DFT results

According to r2SCAN+SOC, YSc3 (P63/mmc) has a volume of 26.9 Å³ per atom.

According to r2SCAN meta-GGA, C1 Ca1 La3 (P2_1/c) has a volume of 33.5 Å³ per atom.

At the DFT (PBEsol) level, As1 K1 S3 (Immm) shows a volume of 26.4 Å³ per atom.

According to r2SCAN meta-GGA, Ce1 Na1 Ni1 S3 (Cmcm) has a volume of 21.9 Å³ per atom.

According to vdW-DF-cx, Fe2 Ge1 O4 (Fd-3m) has a volume of 10.4 Å³ per atom. As measured, it has a volume of 10.63 Å³/atom (diffraction).

According to DFT (PBEsol), IrCoAl2 (P4/mmm) has a volume of 12.4 Å³ per atom.

According to r2SCAN meta-GGA, Au1 In1 Pd1 Ti1 (F-43m) has a volume of 17.2 Å³ per atom.

At the r2SCAN meta-GGA level, Yb4P2O (I4/mmm) shows a volume of 20.4 Å³ per atom.

At the r2SCAN meta-GGA level, WMo2N (Pmma) shows a volume of 13.0 Å³ per atom.

According to r2SCAN+rVV10, In1 Sb1 Si2 (I4/mmm) has a volume of 25.7 Å³ per atom.

At the r2SCAN meta-GGA level, Li4 N2 O1 (P4/mmm) shows a volume of 9.5 Å³ per atom.

At the r2SCAN meta-GGA level, Sc2PtSi2 (C2/m) shows a volume of 17.3 Å³ per atom.